Compound; Symmetry; System; measured; Theory; Atomic volume [Å^3/atom]
Ag7 Cr1; Fm-3m, no. 225; -; -; r2SCAN meta-GGA; 17.2
Ag3 La2 Pd1; Pmm2, no. 25; -; -; BEEF-vdW; 25.2
TiNBr; R-3m; +0.75% biaxial strain in the (0001) plane; unstrained TiNBr (Pmmn): volume 18.26 Å³/atom (diffraction); rev-vdW-DF2; 16.4
C5H5CuIN3O; C2/c, no. 15; -; volume 12.52 Å³/atom (100 K, diffraction); r2SCAN+rVV10; 12.1
Cu5 La2 Zn1; Cmcm, no. 63; -; -; r2SCAN meta-GGA; 18.6
kyawthuite (BiSbO4); -; -; volume 12.86 Å³/atom (293 K, diffraction); HSE06+D3; 12.6
Au1 Cl3 Cs2 K2; P4/mmm, no. 123; -; -; DFT (PBEsol); 37.9
TiMo; I4/mmm; -; -; PET-OMAD-S (machine-learned potential); 15.5
WAuNi2; I-4m2; -; -; HSE06 hybrid DFT; 13.2
Cr1 La1 O6 Y1; P1, no. 1; -; -; r2SCAN meta-GGA; 14.0
K1 Rb1 Sn1 Zn1; P21/m, no. 11; -; -; r2SCAN meta-GGA; 37.4
Cu2 Ge1 O6 Sn1; Pmm2, no. 25; -1% biaxial strain parallel to (001); -; rev-vdW-DF2; 12.1
SrZr(BO3)2; R-3; -; -; r2SCAN0; 12.1
C10H28ClN5O11S; C2, no. 5; -; -; r2SCAN+rVV10; 8.4
Au1 Ge1 P2; I-42d, no. 122; -; -; r2SCAN meta-GGA; 20.7
B6 Ba6 O18 Sr1 Zr1; R-3, no. 148; -; -; r2SCAN meta-GGA; 14.6
Ca1 Mn4 O12 Y3; Pm, no. 6; -; -; r2SCAN+U; 11.1
Ir2 O7 Si1; P21, no. 4; -; -; r2SCAN meta-GGA; 12.2
ZnGePAs; R3m; at 1 GPa; -; HISS; 21.0
C30H30CoF6N6O2; P-1, no. 2; -; volume 10.44 Å³/atom (293 K, diffraction); r2SCAN+rVV10; 9.5
Hg1 Mg2 S3; Fdd2, no. 43; -; -; r2SCAN meta-GGA; 23.7
1T-TiSe2; -; -; volume 21.60 Å³/atom (diffraction); vdW-DF3-opt2; 21.2
F1 In1 O3 Te1; P21/m, no. 11; -; F1 In1 O3 Te1 (P21/c): volume 14.35 Å³/atom (293 K, diffraction); r2SCAN meta-GGA; 15.8
L21 Pd2ZrIn; -; -; -; HSEsol; 17.3